First-principles data

[PBEsol+DMFT] CaNi₂Si [P6₃/mmc]: Sommerfeld constant = 5.988 mJ/(mol K²)
[PBEsol+DMFT] VPt₃ [Pm-3m]: Sommerfeld constant = 41.36 mJ/(mol K²)
[r2SCAN+U] Mn₃Cr₂Si₃O₁₂ garnet: heat capacity at constant volume (50 K) = 36 J/(mol K), heat capacity at constant volume (100 K) = 122 J/(mol K), heat capacity at constant volume (200 K) = 262 J/(mol K), heat capacity at constant volume (298 K) = 344 J/(mol K), heat capacity at constant volume (600 K) = 444 J/(mol K), heat capacity at constant volume (1000 K) = 478 J/(mol K)
[r²SCAN] In₁₄GaSn [P4/mmm]: cohesive energy per atom = 2.45 eV atom⁻¹, N(EF) = 0.45 per eV per atom, unrenormalised electronic heat capacity coefficient = 17.1 mJ/(mol K²), ρ = 7.20 g/cm³, E_form (SOC) = 0.034 eV atom⁻¹
[r²SCAN] BaV₆S₈ [R-3]: convex hull distance ΔE_hull = 115 meV/atom, cohesive energy per atom = 4.92 eV atom⁻¹, N(EF) = 0.55 per eV per atom, unrenormalised electronic heat capacity coefficient = 19.5 mJ/(mol K²), ρ = 4.02 g/cm³
[r²SCAN] K₂Ni₂CrSe₄ [C2/m]: convex hull distance ΔE_hull = 43 meV/atom, cohesive energy per atom = 3.56 eV atom⁻¹, N(EF) = 0.27 per eV per atom, unrenormalised electronic heat capacity coefficient = 5.67 mJ/(mol K²), ρ = 4.67 g/cm³
[r²SCAN] Y₆Mg₂₃Se [Fm-3m]: convex hull distance ΔE_hull = 0.0 meV/atom, cohesive energy per atom = 2.44 eV atom⁻¹, N(EF) = 0.60 per eV per atom, unrenormalised electronic heat capacity coefficient = 42.0 mJ/(mol K²), ρ = 2.68 g/cm³
[r²SCAN] CaPtAuAl2 [P4/nmm]: convex hull distance ΔE_hull = 38 meV/atom, cohesive energy per atom = 4.57 eV atom⁻¹, N(EF) = 0.51 per eV per atom, unrenormalised electronic heat capacity coefficient = 6.05 mJ/(mol K²), ρ = 8.29 g/cm³, E_form (SOC) = -0.902 eV atom⁻¹
[r²SCAN] BaMgZn₂Al₂ [P-3m1]: convex hull distance ΔE_hull = 32 meV/atom, cohesive energy per atom = 2.53 eV atom⁻¹, N(EF) = 0.44 per eV per atom, unrenormalised electronic heat capacity coefficient = 6.18 mJ/(mol K²), ρ = 4.19 g/cm³
[r2SCAN+U] Zn2Ni3SbO8 [R-3m]: convex hull distance ΔE_hull = 0.0 meV/atom, N(EF) = 0.18 per eV per atom, unrenormalised electronic heat capacity coefficient = 5.9 mJ/(mol K²), ρ = 6.15 g/cm³, E_form (SOC) = -1.487 eV atom⁻¹
[r²SCAN] Cu₂ZnSnS₄ [Pmn2₁]: heat capacity at constant volume (50 K) = 56.0 J/(mol K), heat capacity at constant volume (100 K) = 110.4 J/(mol K), heat capacity at constant volume (200 K) = 164.8 J/(mol K), heat capacity at constant volume (298 K) = 181.6 J/(mol K), heat capacity at constant volume (600 K) = 195.2 J/(mol K), heat capacity at constant volume (1000 K) = 197.6 J/(mol K); vs measured: Cu2ZnSnS4 (I-4): heat capacity = 190 J/(mol K) (polycrystal, 295 K, relaxation calorimetry)
[r2SCAN+rVV10] TlCdBr₃ [Pnma]: lattice vibrational entropy at 50 K = 61.5 J/(mol K), lattice vibrational entropy at 100 K = 127.0 J/(mol K), lattice vibrational entropy at 200 K = 207.0 J/(mol K), lattice vibrational entropy at 298 K = 255.5 J/(mol K), lattice vibrational entropy at 600 K = 342.0 J/(mol K), lattice vibrational entropy at 1000 K = 405.5 J/(mol K)
[r2SCAN, quasi-harmonic to first order, at constant pressure, with the electrons' part, if any] MnNiAl2 [Pmma]: r2SCAN isobaric heat capacity at 300 K = 91.6 J/(mol K)
[r²SCAN] La₃Cu₃Al₈ [Immm]: convex hull distance ΔE_hull = 114 meV/atom, cohesive energy per atom = 4.12 eV atom⁻¹, N(EF) = 0.44 per eV per atom, unrenormalised electronic heat capacity coefficient = 14.6 mJ/(mol K²), ρ = 4.90 g/cm³
[PBEsol+DMFT] Hf₂V₄CN₅ [P3m1]: Sommerfeld constant = 24.32 mJ/(mol K²)
[r²SCAN] Ti2TaGe [P4/mmm]: convex hull distance ΔE_hull = 117 meV/atom, cohesive energy per atom = 5.69 eV atom⁻¹, N(EF) = 0.77 per eV per atom, unrenormalised electronic heat capacity coefficient = 7.32 mJ/(mol K²), ρ = 8.87 g/cm³, E_form (SOC) = -0.389 eV atom⁻¹
[PET-OMAD-S (machine-learned potential)] BaAs [P-6m2]: entropy at 298.15 K = 92.00 J/(mol K)
[r²SCAN] SrCa₄Ag₅ [P4/mmm]: convex hull distance ΔE_hull = 39 meV/atom, cohesive energy per atom = 2.71 eV atom⁻¹, N(EF) = 0.73 per eV per atom, unrenormalised electronic heat capacity coefficient = 17.2 mJ/(mol K²), ρ = 5.05 g/cm³
[r2SCAN+rVV10] HgGaSbTe [R3m]: convex hull distance ΔE_hull = 29 meV/atom, cohesive energy per atom = 2.45 eV atom⁻¹, N(EF) = 0.002 per eV per atom, unrenormalised electronic heat capacity coefficient = 0.020 mJ/(mol K²), ρ = 6.88 g/cm³, E_form (SOC) = -0.189 eV atom⁻¹
[r²SCAN] amorphous W₀.₅₉Mo₀.₃₁B₀.₁ (remark: a learned potential made the glass; some cells are partly ordered): vibrational entropy at 300 K = 4.02 k_B per atom, ZPE = 35.1 meV/atom
[PBEsol+DMFT] MgTi2TaO6 [R3]: Sommerfeld constant = 21.87 mJ/(mol K²)
[PBEsol+DMFT] Hf4Ir4Co2Ni2Al3Ga [Fmm2]: Sommerfeld constant = 48.80 mJ/(mol K²)
[r²SCAN] Y₂Sc₃Ru₂ [C2/m]: convex hull distance ΔE_hull = 52 meV/atom, cohesive energy per atom = 5.06 eV atom⁻¹, N(EF) = 0.94 per eV per atom, unrenormalised electronic heat capacity coefficient = 15.47 mJ/(mol K²), ρ = 5.39 g/cm³
[r²SCAN] SrMgAg [P-62m]: convex hull distance ΔE_hull = 10 meV/atom, cohesive energy per atom = 2.35 eV atom⁻¹, N(EF) = 0.64 per eV per atom, unrenormalised electronic heat capacity coefficient = 4.56 mJ/(mol K²), ρ = 4.34 g/cm³
[r²SCAN] BAl₃P₃As [Pmm2]: lowest q = 0 optical phonon frequency ν_opt (minus sign if imaginary) = 96.08 1/cm, direction-averaged CLTE at 300 K = 4.023 ppm/°C, macroscopic Grüneisen parameter at 300 K = 0.654, isobaric heat capacity at 300 K = 161.28 J/(mol K), entropy at 298.15 K = 160.24 J/(mol K)
[PBEsol+DMFT at 600 K with a fixed double counting, paramagnetic] C49 TiSi2 [Cmcm]: calculated paramagnetic-phase band gap from dynamical mean-field theory = 0.0 eV, DMFT mass renormalization = 1.12, electronic specific heat coefficient γ per formula unit from dynamical mean-field theory = 1.9 mJ/(mol K²), largest DMFT instantaneous local moment m_inst along the spin quantisation axis = 1.64 μB, maximum persistent local magnetic moment along one axis in the paramagnetic state (DMFT) = 0.06 μB; vs measured: band gap = 0 eV (C49, metallic, no gap); TiSi2 (face-centred orthorhombic, Fddd): Sommerfeld coefficient = 3.36 mJ/(mol K²) (single crystal, low-temperature heat capacity)
[r²SCAN] CrMnFe₂ [P4mm]: convex hull distance ΔE_hull = 76 meV/atom, cohesive energy per atom = 3.94 eV atom⁻¹, N(EF) = 0.61 per eV per atom, unrenormalised electronic heat capacity coefficient = 5.76 mJ/(mol K²), ρ = 7.29 g/cm³
[r²SCAN] Y₅Fe₂In₄ [Pbam]: convex hull distance ΔE_hull = 128 meV/atom, cohesive energy per atom = 3.96 eV atom⁻¹, N(EF) = 0.55 per eV per atom, unrenormalised electronic heat capacity coefficient = 14.2 mJ/(mol K²), ρ = 6.33 g/cm³
[r²SCAN] TaNb2Ir [P42/mmc]: convex hull distance ΔE_hull = 0.0 meV/atom, cohesive energy per atom = 7.49 eV atom⁻¹, N(EF) = 0.46 per eV per atom, unrenormalised electronic heat capacity coefficient = 4.32 mJ/(mol K²), ρ = 13.62 g/cm³, E_form (SOC) = -0.524 eV atom⁻¹
[r²SCAN] Hf₆MoPt [I4/mmm]: convex hull distance ΔE_hull = 83 meV/atom, cohesive energy per atom = 6.46 eV atom⁻¹, N(EF) = 1.04 per eV per atom, unrenormalised electronic heat capacity coefficient = 19.52 mJ/(mol K²), ρ = 14.1 g/cm³, E_form (SOC) = -0.275 eV atom⁻¹
[r²SCAN] Ni9Al2Sb [P4/mmm]: convex hull distance ΔE_hull = 7 meV/atom, cohesive energy per atom = 4.62 eV atom⁻¹, N(EF) = 0.48 per eV per atom, unrenormalised electronic heat capacity coefficient = 13.6 mJ/(mol K²), ρ = 8.48 g/cm³, E_form (SOC) = -0.317 eV atom⁻¹
[r²SCAN] Sc₂ZrZnC [P4/mmm]: convex hull distance ΔE_hull = 65 meV/atom, cohesive energy per atom = 5.09 eV atom⁻¹, N(EF) = 0.42 per eV per atom, unrenormalised electronic heat capacity coefficient = 4.90 mJ/(mol K²), ρ = 4.75 g/cm³